Ag7Cu (Fm-3m, cubic) | N12-SX | computed band gap: 0.00 eV
Li2MnIrO6 (C2) | hybrid DFT (HSE06) | computed band gap: 1.83 eV
LiSr2AgO4 (P4/mmm, tetragonal) | hybrid DFT (HSE06) | computed band gap: 2.21 eV
Nb4RhPt3 (P4/mmm), (110) surface, 5.9 Å film | hybrid DFT (HSE06) | computed band gap: 0.00 eV
Mo4N3 (I4/mmm), on the lattice of Nb4N3 | HISS | computed band gap: 0.00 eV
Y5Nb2O12 (C2/m, monoclinic) | hybrid DFT (HSE06) | computed band gap: 1.73 eV
Tl2NpCl6 (P2_1/c, monoclinic) | r²SCAN+rVV10 | computed band gap: 1.79 eV
C2H7O8PSr (P2_1/c, monoclinic) | hybrid DFT (HSE06) | computed band gap: 6.88 eV
LiRhSe2 (P-3m1), at 4 GPa | DFT (PBEsol) | computed band gap: 0.24 eV
Ag4Sb (C2/m) | optB86b-vdW | computed band gap: 0.00 eV
NiSbF (Pmn2_1, orthorhombic) | hybrid DFT (HSE06) | computed band gap: 0.00 eV
CoSnS (Pmn2_1, orthorhombic) | hybrid DFT (HSE06) | computed band gap: 0.00 eV
CaSnTe2 (P4/mmm), -1.5% biaxial strain in the (001) plane | hybrid DFT (HSE06) (remark: doubtful) | computed band gap: 0.52 eV
Ba4YCo3O12 (Cm, monoclinic) | hybrid DFT (HSE06) | computed band gap: 1.64 eV
alpha-bismuth tantalate | hybrid DFT (HSE06) | computed band gap: 4.47 eV [observed: BiTaO4 (P-1): band gap 3.06 eV (powder, UV-vis diffuse reflectance)]
MgCo2 (P6_3/mmc, hexagonal) | DFT (r2SCAN) | computed band gap: 0.00 eV
CaLaPd (I4mm, tetragonal) | hybrid DFT (HSE06) | computed band gap: 0.00 eV
inverse spinel nickel ferrite (Imma, orthorhombic), on the r2SCAN+U structure | hybrid DFT (HSE06) | computed band gap: 2.59 eV
Be2SnZn2Te5 (Imm2, orthorhombic) | DSH | computed band gap: 1.11 eV
ZnMoN2 (P6_3/mmc, hexagonal) | hybrid DFT (HSE06) | computed band gap: 1.26 eV
BiGeSbO6 (P312, trigonal) | hybrid DFT (HSE06) | computed band gap: 3.74 eV
CsSmGeSe4 (P2_12_12_1, orthorhombic) | HSE06+D3 (remark: 4f levels left out) | computed band gap: 2.50 eV [observed: band gap 2.2 eV (orthorhombic)]
gold (Au), +2.4% uniaxial strain along [110], other dimensions held | HSEsol | computed band gap: 0.00 eV [observed: unstrained Au (Fm-3m): band gap 0 eV (a metal, no gap)]
Pb2Zn2SeTe3 (P-4m2, tetragonal), at 1.5 GPa | hybrid DFT (HSE06) | computed band gap: 0.31 eV